{"compound": "Zr4C2TeSe", "space_group": "P-6m2", "method": "r²SCAN", "energy above the convex hull [meV/atom]": 5, "cohesive energy [eV/atom]": 6.56, "total density of states (TDOS) at EF [per eV per atom]": 0.20, "unenhanced Sommerfeld coefficient γ [mJ/(mol K²)]": 3.68, "mass per unit volume [g/cm3]": 7.12, "heat of formation with spin-orbit effects included [eV/atom]": -1.214}
{"compound": "NiGe₂", "space_group": "Cmce", "method": "r2SCAN, harmonic, at constant volume", "r²SCAN-calculated harmonic lattice heat capacity Cv at 298 K [J/(mol K)]": 70.8}
{"compound": "WZ InP", "method": "r2SCAN+rVV10", "S_vib at 50 K [J/(mol K)]": 9.0, "S_vib at 100 K [J/(mol K)]": 23.0, "S_vib at 200 K [J/(mol K)]": 46.4, "S_vib at 298 K [J/(mol K)]": 63.4, "S_vib at 600 K [J/(mol K)]": 96.4, "S_vib at 1000 K [J/(mol K)]": 121.4, "measured": "InP (F-43m): standard entropy 59.8 J/(mol K) (298.15 K, evaluated compilation)"}
{"compound": "Ta2V2GeSi", "space_group": "P4mm", "method": "PBEsol+DMFT", "linear specific heat coefficient γ [mJ/(mol K²)]": 7.848}